Calculated properties

Formula  Space group  Case  Method  Remark  Result  expt.
hexagonal Th2NbB6C3  P6/mmm  -  DFT (r2SCAN)  -  N(E_F) with SOC 0.23 per eV per atom  -
monoclinic Cu3Ag7  Cm  -  DFT (r2SCAN)  -  resistivity–mean free path product along the worst axis 10.2 ×10⁻¹⁶ Ω m²  -
CaPtSb  P-6m2  -  DFT (r2SCAN)  -  N(E_F) with SOC 0.40 per eV per atom  -
tetragonal SrMgSbF  P4/nmm  at 600 K  DFT (r2SCAN)  -  frequency at 50% cumulative lattice thermal conductivity for 100 nm grains 60 1/cm; frequency at 90% cumulative lattice thermal conductivity for 100 nm grains 230 1/cm  -
CeNdO2Cl2  P4mm  -  r2SCAN+U  -  VB effective density of states at 300 K 9.1e+20 per cm³; E(VB) − E(VB−1) in the spin channel of the valence-band maximum 2.81 eV; energy offset to the valence-band maximum of the other spin channel 2.81 eV  -
tetragonal HfFe4Ge2  P4_2/mnm  neutral Ge vacancy (V_Ge), 28-atom cell  DFT (PBEsol)  -  density of states N(E) averaged over approximately E_F ± 0.4 eV 0.992 states/eV per atom; spin polarization around the Fermi energy -0.06 %; total magnetic moment per cell 19.09 Bohr magnetons; largest on-site spin moment 1.603 Bohr magnetons  -
tetragonal Tl4PbTe3  I4/mcm  -  r2SCAN+rVV10  -  enthalpy of formation -0.4 eV atom⁻¹  -
monoclinic NpI2Br  C2/m  -  r2SCAN+rVV10  -  hole effective mass at 6° from the c axis 0.71 mₑ; hole effective mass at 6 degrees from the direction perpendicular to the bc plane 2.8 mₑ; hole effective mass along [010] 3.7 mₑ  -
monoclinic Y5ScN6  C2/m  -  DFT (r2SCAN)  -  energy above the convex hull 35 meV per atom; atomization energy per atom 6.41 eV atom⁻¹; crystallographic density D_x 5.62 g/cm3  -
tetragonal CrRhO4  I4_1md  -  hybrid DFT (HSE06)  -  calculated single-spin-channel band gap 3.41 eV  -
monoclinic CaMgGe2O6  C2/c  -  r2SCAN shifted to the HSE06 gap  -  long-wavelength index of refraction 1.75; ε_inf 3.05; optical constant n at 589 nm 1.77; birefringence in the long-wavelength limit 0.029; birefringence at 589 nm 0.029; Abbe number 48  -
hexagonal Nb2Cr3Ru  P6_3/mmc  Ru-99 Moessbauer spectrometry  DFT (r2SCAN)  -  Ru Mössbauer isomer shift with respect to ruthenium metal 0.28 mm/s; Mössbauer quadrupole coupling of ruthenium -0.24 mm/s; V_zz(Ru) -3.09 ×10²¹ V/m²; η_Q(Ru) 0.80  -
triclinic CaTlSbBr5Cl  P1  -  ωB97X  doubtful: it includes the strain energy of another functional's geometry  excess enthalpy over a mechanical mixture of P312 CaTlSbCl6 and P312 CaTlSbBr6 -0.493 meV per atom  -
monoclinic Ca2FeRhO6  P2_1/c  -  r2SCAN+U  -  crystallographic density D_x 4.95 g/cm3; energy above the convex hull of competing phases 6 meV per atom  -
cubic ZnIn2  Fm-3m  -  AM05  -  density of states N(E) averaged over approximately E_F ± 0.2 eV 0.360 states/eV per atom  -
tetragonal BaAuTe2  I-42d  -  hybrid DFT (HSE06)  -  calculated band-gap energy (incl. SOC) 0.00 eV  -
hexagonal delafossite copper scandium oxide  -  -  DFT (r2SCAN)  -  mean Cu on-site force constant 171 N/m; mean Sc on-site force constant 236 N/m; mean O on-site force constant 218 N/m  -
orthorhombic Ca2Al2Sn2O9  Pbcn  Ga-on-Sn substitution (Ga_Sn), in the growth that favours it most  r2SCAN with HSE06 band edges  -  formation energy at the VBM for charge state +2 0.62 eV; formation energy at the VBM for charge state 0 1.57 eV; formation energy at the VBM for charge state -1 3.26 eV  -
orthorhombic copper metasilicate (CuSiO3)  Pmma  start: r²SCAN  spin-polarised G0W0@r2SCAN (with r2SCAN+U's spin-orbit coupling added)  -  QP gap E_g (G0W0/r2SCAN, with spin-orbit interaction) 4.80 eV; exchange splitting of the conduction band edge from G0W0 on top of r2SCAN including spin-orbit coupling 0.00 eV; r2SCAN+G0W0+SOC separation between the conduction band edge and the lowest unoccupied d state 0.00 eV  -
trigonal RbRhIO6  P312  -  hybrid DFT (HSE06)  -  largest absolute integrated magnetization in any Rh atomic sphere 0.53 Bohr magnetons; largest absolute integrated magnetization in any O atomic sphere 0.13 Bohr magnetons  -
a-Y0.7Ge0.3O1.65/GaN interface  -  -  r2SCAN with hybrid band edges  a learned potential made the glass  valence band offset ΔE_v (positive if lower in the insulator) 1.339 eV  -
RhAuBi2  P-3m1  -  DFT (r2SCAN)  -  Rh 4d electron count per atom (filled states) 8.5; centre of gravity of the occupied Rh 4d states with respect to the Fermi energy -2.21 eV; Au 5d electron count per atom (filled states) 9.7; centre of gravity of the occupied Au 5d states with respect to the Fermi energy -4.66 eV; Bi 6s electron count per atom (filled states) 1.8; centre of gravity of the occupied Bi 6s states with respect to the Fermi energy -11.04 eV  -
monoclinic Ti2TaO6  C2/m  -  r2SCAN+U  -  energy above the convex hull 48 meV per atom; crystallographic density D_x 6.42 g/cm3; energy of formation including the spin-orbit interaction -3.210 eV atom⁻¹  -
tetragonal silicon diselenide (SiSe2)  I4/mcm  CB electrons  r2SCAN + SOC  -  Seebeck coefficient S at T = 900 K and doping concentration 1e+18 cm⁻³ -609 μV K⁻¹; Seebeck coefficient S at T = 900 K and doping concentration 1e+19 cm⁻³ -413 μV K⁻¹; Seebeck coefficient S at T = 900 K and doping concentration 1e+20 cm⁻³ -236 μV K⁻¹; Seebeck coefficient S at T = 900 K and doping concentration 1e+21 cm⁻³ -128 μV K⁻¹  -
trigonal Ni2Ir  P-3m1  -  r2SCAN + SOC  -  Ni orbital magnetic moment (spin quantization axis along c) 0.061 Bohr magnetons  -
trigonal Sn3GeS2Se6  P3m1  -0.8% biaxial strain in the (0001) plane  MACE-MPA-0+D3(BJ) (machine-learned potential)  -  lowest zone-center optical phonon frequency (negative if imaginary) 15.37 1/cm  -
PbWO3  Pm-3m  -  DFT (PBEsol)  -  lowest zone-center optical phonon frequency (negative if imaginary) 62.81 1/cm  -
orthorhombic Sc4AsS2  Cmcm  -  DFT (r2SCAN)  -  shear modulus μ 50.3 GPa; Young's modulus 129 GPa; Poisson coefficient 0.28; crystallographic density D_x 3.94 g/cm3; bulk modulus B 97.7 GPa; universal elastic anisotropy (A_U) 0.40  -
orthorhombic Sr2NiCuGe4  Amm2  -  DFT (r2SCAN)  -  average volume of strontium atoms by Bader partitioning 18.3 Å³; average volume of nickel atoms by Bader partitioning 15.7 Å³; average volume of copper atoms by Bader partitioning 16.2 Å³; average volume of germanium atoms by Bader partitioning 23.3 Å³  -
hexagonal La3BeScS7  P6_3  -  DFT (r2SCAN)  -  ∂E_g/∂p -81.2 meV/GPa; calculated bandgap volume deformation potential α_V 4.62 eV; calculated derivative of the smallest direct gap with respect to ln V 4.75 eV; bulk modulus B 56.8 GPa  -
monoclinic Na2Mn(AsO4)(CO3)  P2_1/m  -  r2SCAN+U  -  Θ_CW 27 K  -
monoclinic Na2In2GeS6  Cc  -  r2SCAN+rVV10  -  mean atomic volume 25 Å3/atom  volume 25.07 Å³/atom (293 K, diffraction)